DFT results

| Crystal | Symmetry | Case | experiment | Method | Remark | Magnetization M [μB per atom] |
|---|---|---|---|---|---|---|
| GeVF₄ | #31 | - | - | r2SCAN+U | - | 0.50 |
| Co | P6/mmm | - | Co (close-packed): saturation moment per atom = 1.7 μB | TM | - | 1.65 |
| L12 UPb₃ | - | - | - | r²SCAN | - | 0.00 |
| TlCuInF₆ | #74 | - | - | r2SCAN+U | - | 0.00 |
| CsGdIn7Ga3Te12 | I222 | - | - | r2SCAN+rVV10 | the magnetic order is undecided | 0.29 |
| CeAc₂CoO₆ | #14 | - | - | r2SCAN+U | - | 0.00 |
| Tl₆TeO₆ | #148 | - | - | r2SCAN+U | - | 0.00 |
| Ga₂AmSe₄ | #66 | - | - | r2SCAN+rVV10 | - | 0.00 |
| YMoF6 | R-3 | - | - | r2SCAN+U | - | 0.00 |
| VPd₁₂Sb₃ | #123 | - | - | r²SCAN | - | 0.00 |
| Na₄V₂(PO₄)₃ | #9 | - | - | r2SCAN+U | - | 0.24 |
| chalcopyrite CuAlSe2 | I-42d | - | - | HSE06 | - | 0.00 |
| NaZnAs | #129 | - | - | r²SCAN | - | 0.00 |
| VZrS3Te | P3m1 | - | - | OFR2 | - | 0.19 |
| MgV₃Fe₈ | #160 | lattice fixed to that of MgTa₃Fe₈ | - | BEEF-vdW | doubtful | 0.83 |
| MnCo₃ | #123 | - | Co0.75Mn0.25 (alloy, Fm-3m): saturation moment per atom = 0.5 μB (magnetisation) | r²SCAN | - | 2.29 |
| CrAl | #227 | - | - | r²SCAN | - | 0.00 |
| Na3CaFe2(PO4)3 | Cmcm | - | - | r2SCAN+U | - | 0.00 |
| TiWCo₃Pt₃ | #115 | - | - | r²SCAN | - | 0.48 |
| K₃Ca₂RhO₆ | #12 | - | - | r²SCAN | - | 0.00 |
| Na₂Mn₂PaSe₆ | #12 | - | - | r2SCAN+rVV10 | - | 0.82 |
| Ti₂NbPb | #123 | - | - | r²SCAN | - | 0.00 |
| MnFePt2 | P4/mmm | - | - | r²SCAN | - | 0.92 |
| Ni₃Pd₁₃Te₂ | #150 | - | - | r²SCAN | the magnetic order is undecided | 0.23 |
| BaMoPO₆ | #163 | lattice fixed to that of BaMoAsO₆ | - | HSE06 | - | 0.11 |
| In₄ZrSe₂S₆ | #160 | - | - | r2SCAN+rVV10 | - | 0.00 |
| La₂Ag | #123 | - | - | r²SCAN | - | 0.00 |
| Li5NiOF5 | P4/mmm | - | - | r2SCAN+U | - | 0.00 |
| Ba₂RuSnO₆ | #123 | - | - | PBEsol | doubtful | 0.03 |
| Hf₃SiO₈ | #121 | - | - | HSE06 | - | 0.00 |
| Y₃P₂ | #62 | - | - | r²SCAN | - | 0.00 |
| Hf₅MoCo₄ | #123 | - | - | PBEsol+SOC | - | 0.19 |